Calculated properties

formula	space group	case	theory	average volume per atom [Å3/atom]	experiment
Mg2TaN3	C2/c	-	DFT-PBEsol	12.2	-
Ta2PdTe5	Cmcm	-	r²SCAN+rVV10	27.6	-
RbNa2Np2O7	P-1	-	r²SCAN+U	15.2	-
Hf2NbS5Te	Cm	uniaxial strain ε = -1.5% along [100]	rev-vdW-DF2	22.2	-
WC-type MoN	P-6m2	-	DFT (r2SCAN)	10.1	MoN (P63mc): volume = 10.01 Å³/atom (diffraction)
FeCoP	P4/nmm	-	DFT (r2SCAN)	11.2	-
RbPa3S6	P21/m	-	r²SCAN+rVV10	25.8	-
CsMg2Cu2As3	Pmmm	external pressure of 1.5 GPa	MACE-MPA-0 (machine-learned potential)	23.4	-
zinc-blende MgSe	F-43m	-	PBEsol+D3(BJ)	25.4	-
Mg2ZnTe3	P-3m1	-	PET-OMat-S (machine-learned potential)	25.9	-
PdS2O5	Cmcm	-	r²SCAN+rVV10	14.2	-
SiS2	Pna21	biaxial ε_∥ = +1.5%, (001) plane	DFT-PBEsol	22.0	unstrained SiS2 (I-42d): volume = 21.34 Å³/atom (diffraction)
Sc2Ti2CSb2	I4/mmm	-	DFT (r2SCAN)	18.8	-
Cd0.938Sr0.062S	P63mc	substitutionally disordered alloy	r²SCAN+rVV10	25.5	-
Ba3Y2P4	Cmcm	-	DFT (r2SCAN)	31.7	-
CsNaMoCl6	P312	biaxial ε_∥ = -2.4%, (0001) plane	DFT (r2SCAN)	33.4	-
Na3BaSr2BiSb2	Amm2	-	r²SCAN+rVV10	33.0	-
PdGaS3	P42/m	-	r²SCAN+rVV10	22.9	-
Sr2PdPtGe6	Amm2	-	hybrid DFT (HSE06)	20.6	-
Hf3CN2	I4/mmm	-	SevenNet-l3i5 (machine-learned potential)	12.0	-
TaVIr2O8	Immm	biaxial ε_∥ = +0.5%, (001) plane	hybrid DFT (HSE06)	10.8	-
B8 BeSe	-	external pressure of 2 GPa	DFT-PBEsol	14.2	-
tetragonal Cu2CdGeSe4	-	uniaxial strain ε = +1.2% along [110]	DFT (r2SCAN)	23.2	-
Ta3AuC2	P63/mmc	-	DFT (r2SCAN)	13.6	-